## La-Co-Ir-Al compound LaCoIr$_{2}$Al$_{4}$ (space group R-3m)
r2SCAN results
energy of formation: -0.79 eV per atom

## Ca₃Y₉Al₁₈CrSiO₄₈ (space group P1)
r2SCAN+U results
energy of formation: -3.52 eV per atom

## Y-Sc-Cd-Ag compound YScCdAg (space group F-43m)
vdW-DF3-opt1 results
energy of formation: -0.33 eV per atom

## Ca-Hf-Ir compound CaHfIr (space group P4/nmm)
r2SCAN results
energy of formation: -0.68 eV per atom

## double perovskite Sr$_{2}$SmSbO$_{6}$
r2SCAN results
energy of formation: -2.89 eV per atom

## La$_{4}$Cu$_{4}$O$_{4}$SSe$_{3}$ (space group P4mm)
optB86b-vdW results
remark: doubtful: it includes the strain energy of another functional's geometry
energy of formation: -2.16 eV per atom

## Bi$_{2}$Hg$_{3}$S$_{2}$Cl$_{8}$ (space group C2/m)
PBE results
energy of formation: -0.75 eV per atom

## NdB$_{4}$ (neodymium tetraboride) (space group P4/mbm)
optB88-vdW results
energy of formation: -0.59 eV per atom
experiment: formation enthalpy = -266 kJ/mol, or -0.552 eV per atom (at 298 K)

## Ta-V-Fe compound Ta$_{2}$VFe$_{3}$ (space group R-3m)
r2SCAN results
energy of formation: -0.13 eV per atom

## Ni2NbSn (space group Fm-3m)
r2SCANh results
energy of formation: -0.24 eV per atom

## calcite-type gallium orthoborate (space group R-3c)
HSE06 results
energy of formation: -2.23 eV per atom

## Sc-Ag-Au compound Sc$_{5}$AgAu$_{4}$ (space group P4/mmm)
AM05 results
remark: doubtful: it includes the strain energy of another functional's geometry
energy of formation: -0.72 eV per atom